Simulation summary

Li(NH3)BH4 [Pnma], N-site vacancy (V_N) by HSE06 => trap level E_t − E_v (+/-) 4.44 eV, trap depth E_c − E_t (+/-) 2.94 eV
CaTa4O11 [P6322], Ta 4f7/2 core level by HSE06 => electron binding energy with the valence band edge E_v taken as zero 22.71 eV
D022 VPt3 [I4/mmm], +0.75% biaxial strain in the (100) plane by r2SCAN => atomic volume 14.9 Å^3/atom [expt.: unstrained VPt3 (I4/mmm): volume 14.36 Å³/atom (diffraction)]
Ba3AgNb2O9 [C2/m] by r2SCAN shifted to the HSE06 gap => calculated absorption edge offset above E_g 0.19 eV, direct absorption edge (α = 10 μm⁻¹) 2.28 eV, direct absorption coefficient at 589 nm 0.00 per μm, maximum theoretical PV efficiency for a 0.5-micrometer-thick absorber (direct absorption only) 15.4 %
spinel MgV2O4 [Fd-3m], +2% biaxial strain in the (001) plane by r2SCAN-L (remark: not the ground state) => total magnetic moment per atom 0.57 Bohr magnetons per atom
Al4GeS7 [Pmn21], electrons by HSE06+SOC => thermoelectric power at 600 K and a carrier density of 1e+18 cm⁻³ -673 μV K⁻¹, thermoelectric power at 600 K and a carrier density of 1e+19 cm⁻³ -476 μV K⁻¹, thermoelectric power at 600 K and a carrier density of 1e+20 cm⁻³ -283 μV K⁻¹, thermoelectric power at 600 K and a carrier density of 1e+21 cm⁻³ -116 μV K⁻¹
La3Ir2Ga4 [C2/m] by r2SCAN => ħω_p (intraband, unscreened) 3.36 eV, minimum unscreened plasma energy over polarizations 2.61 eV, lowest-energy plasmon 13.33 eV, −Re(ε)/Im(ε) at a wavelength of 633 nm 0.33, fraction of incident sunlight absorbed by an opaque specimen 41 %, visible light transmittance of a 10 nm film 35 %
Zn0.45In0.39W0.16O1.515 glass by r2SCAN+rVV10 (remark: a learned potential made the glass) => harmonic lattice specific heat C_V at 100 K 0.183 J g⁻¹ K⁻¹, harmonic lattice specific heat C_V at 150 K 0.258 J g⁻¹ K⁻¹, harmonic lattice specific heat C_V at 200 K 0.314 J g⁻¹ K⁻¹, harmonic lattice specific heat C_V at 250 K 0.354 J g⁻¹ K⁻¹, harmonic lattice specific heat C_V at room temperature 0.384 J g⁻¹ K⁻¹, harmonic lattice specific heat C_V at 400 K 0.422 J g⁻¹ K⁻¹
Ti3Mo2Pd [P4/mmm] by r2SCAN => ΔH_f -0.28 eV atom⁻¹
V2Ni9Rh [P4/mmm] by r2SCAN => Fermi-level DOS projected onto V 3d orbitals (per eV per V atom) 0.74, Fermi-level DOS projected onto Ni 3d orbitals (per eV per Ni atom) 0.44, Fermi-level DOS projected onto Rh 4d orbitals (per eV per Rh atom) 1.70
Mg2Ag6In [P42/mnm] by PBEsol => theoretical density 8.54 g/cm³, energy above the convex hull of competing phases 8 meV per atom, Fermi-level density of states 0.29 per eV per atom
FrCeAuTe3 [Cmcm] by r2SCAN+rVV10 => nearest-neighbour bond length d(Au–Te) 2.74 Å, nearest-neighbour bond length d(Ce–Te) 3.06 Å, nearest-neighbour bond length d(Fr–Te) 3.86 Å